Simulation summary

- Heusler Ru2TiAl [Fm-3m]: r2SCAN meta-GGA formation enthalpy -0.83 eV/atom
- calcium trisulfide [Aea2]: WC formation enthalpy -1.03 eV/atom
- Zr2TiS2Se4 [P3m1]: HSE06+D3(BJ) (remark: doubtful: it includes the strain energy of another functional's geometry) formation enthalpy -1.53 eV/atom
- lanthanum scandium carbide (LaSc3C3) [R3c]: HSEsol formation enthalpy -0.35 eV/atom
- SmPd2Ga intermetallic [Pnma]: r2SCAN meta-GGA formation enthalpy -0.92 eV/atom
- sulvanite Cu3VS4 [P-43m]: revPBE+D3 formation enthalpy -0.47 eV/atom
- Hf2ZrO5Se [P21/c]: r2SCAN+rVV10 formation enthalpy -3.44 eV/atom
- GaBPSb [I212121]: HSE06 hybrid DFT formation enthalpy -0.03 eV/atom
- cadmium polonide [F-43m]: r2SCAN meta-GGA formation enthalpy -0.37 eV/atom
- indium gallium aluminum phosphide (InGa3AlP5) [R3m]: SevenNet-l3i5 (machine-learned potential) formation enthalpy -0.41 eV/atom
- titanium palladium germanide (Ti2Pd9Ge) [P4/mmm]: r2SCAN meta-GGA formation enthalpy -0.56 eV/atom
- ScPt9Al2 intermetallic [P4/mmm]: r2SCAN meta-GGA formation enthalpy -0.85 eV/atom
- zinc carbodiimide [I-42d]: r2SCAN meta-GGA formation enthalpy -0.15 eV/atom
- Mg0.733Pt0.267S [Fm-3m], random alloy: r2SCAN meta-GGA (remark: The cell didn't keep the structure that is given, since its atoms lie 0.33 Å (rms) from their sites, so its values are those of a distorted form) formation enthalpy -1.18 eV/atom
- ScGa intermetallic [I41/amd]: r2SCAN meta-GGA formation enthalpy -0.68 eV/atom
- titanium iron nitride (Ti2FeN) [P63/mmc]: DFT (PBEsol) (remark: doubtful) formation enthalpy -1.01 eV/atom
- double perovskite lanthanum magnesium titanate: PBE0 formation enthalpy -3.43 eV/atom
- CsSbS2 [P21/c]: DFT (PBEsol) formation enthalpy -0.75 eV/atom
- inverse Heusler Mn2NiSn: PET-OMat-S (machine-learned potential) (remark: not the ground state) formation enthalpy 0.02 eV/atom
- α-trizinc divanadate: r2SCAN meta-GGA formation enthalpy -2.15 eV/atom
- strontium hafnium zirconium arsenide (Sr2HfZrAs4) [P2/m]: r2SCAN meta-GGA formation enthalpy -1.35 eV/atom
- barium ruthenium oxide (Ba2Ru3O10) [C2/m]: r2SCAN meta-GGA formation enthalpy -1.67 eV/atom
- gallium tungsten nitride (Ga3WN5) [Pc]: r2SCAN+rVV10 formation enthalpy -0.58 eV/atom
- manganese silicide (Mn6Si) [R-3m]: DFT (PBEsol) formation enthalpy -0.19 eV/atom
- NbRh2 [P63/mmc]: N12 formation enthalpy -0.43 eV/atom
- Au3Ni4In2 intermetallic [C2/m]: r2SCAN meta-GGA formation enthalpy -0.04 eV/atom
- hafnium cobalt silicide (Hf2CoSi2) [P4/mbm]: r2SCAN meta-GGA formation enthalpy -0.75 eV/atom
- beta-gallium oxide hydroxide: r2SCAN meta-GGA formation enthalpy -1.71 eV/atom [measured: GaO(OH) (Pnma): formation enthalpy -705.1 kJ/mol (powder, from solubility measurements and heat-capacity entropy)]
- lanthanum magnesium tungsten oxide (La4Mg3W3O18) [C2]: HSE06 hybrid DFT formation enthalpy -2.91 eV/atom
- Ba2Rh3 [P-3m1]: r2SCAN meta-GGA formation enthalpy -0.17 eV/atom
- niobium molybdenum oxide (NbMo2O6) [P42nm]: r2SCAN+U formation enthalpy -2.40 eV/atom
- Zr2PS [R3m]: r2SCAN meta-GGA formation enthalpy -1.61 eV/atom